First-principles data

compound, space group, system, method, Sommerfeld coefficient γ [mJ/(mol K²)], expt.
TiTa₃Si₂, Fmm2, -, PBEsol+DMFT, 9.498, -
LaRhNiSnSb, P4/nmm, -, PBEsol+DMFT, 7.780, -
HfRuIrTl, F4̄3m, -, PBEsol+DMFT, 1.248, -
Hf₂Mn, I4/mmm, -, PBEsol+DMFT, 14.907, -
Sc₂CoSiGe, C2/m, -, PBEsol+DMFT, 8.280, -
VZr₂S₃Se₃, P3m1, -, PBEsol+DMFT, 31.167, -
(001) Co₄InS₈ surface, F4̄3m, 9.6 Å thick film, PBEsol+DMFT, 19.62, -
RuCo₄Ni₃, Pmm2, -, PBEsol+DMFT, 112.64, -
Nb2Co3Ni3, C222, -, PBEsol+DMFT, 47.176, -
Mo4Ir3Pt, Fmm2, -, PBEsol+DMFT, 12.312, -
VMnCoPt, Pmmm, -, PBEsol+DMFT, 34.888, -
Mn₃B₄, Immm, at 16 GPa, PBEsol+DMFT, 74.06, -
SrNbO₃, R3̄c, -, PBEsol+DMFT, 4.250, -
(110) RhCo₂Ni surface, P4mm, 5.4 Å thick film, PBEsol+DMFT, 128.72, -
Ta₂Co, I4/mcm, ε_biax = -1% in the (110) plane, PBEsol+DMFT, 5.775, -
Co₂TaSi₂, I4/mmm, ε_biax = -2.4% in the (100) plane, PBEsol+DMFT, 6.250, -
Fe₆GaSi, P6̄m2, -, PBEsol+DMFT, 193.92, -
(100) YRuSi surface, P4/nmm, 6.2 Å thick film, PBEsol+DMFT, 5.445, -
FeIrN₄, P2₁2₁2, -, PBEsol+DMFT, 13.116, -
CoZnSb, F4̄3m, -, PBEsol+DMFT, 6.990, -
VRuNi₂, P4/mmm, -, PBEsol+DMFT, 14.732, -
MnGa₄, Im3̄m, ε_biax = +2% in the (111) plane, PBEsol+DMFT, 20.235, "MnGa4 (Im-3m): Sommerfeld coefficient = 9.15 mJ/(mol K²) (at low temperatures, by relaxation calorimetry, on several crystals glued together)"
(010) CrAl surface, Pnma, 8.3 Å thick film, PBEsol+DMFT, 10.566, -
Sc₂RuAu, Fm3̄m, -, PBEsol+DMFT, 5.372, -